DFT results

* γ-triphosphorus pentanitride: r2SCAN average volume per atom 9.3 Å³/atom [lab value: volume 9.25 Å³/atom (diffraction)]
* Sr2ZnMoO6 (Fm-3m): r2SCAN average volume per atom 12.4 Å³/atom [lab value: Sr2ZnMoO6 (I4/m): volume 12.46 Å³/atom (diffraction)]
* aluminum gallium nitride AlGa3N4 (No. 215): PBEsol average volume per atom 11.1 Å³/atom
* lanthanum disulfide (No. 62): r2SCAN average volume per atom 23.3 Å³/atom [lab value: volume 22.93 Å³/atom (diffraction)]
* titanium niobium carbide TiNbC (No. 164), superlattice with 2/2 periodicity: PBEsol average volume per atom 13.3 Å³/atom
* Li3CoNi5Ge3 (Imm2): HISS average volume per atom 10.8 Å³/atom
* Hg4TeS3 (No. 31): HSE06+D3 average volume per atom 26.9 Å³/atom
* GaAlSeS (No. 156): r2SCAN+rVV10 average volume per atom 23.2 Å³/atom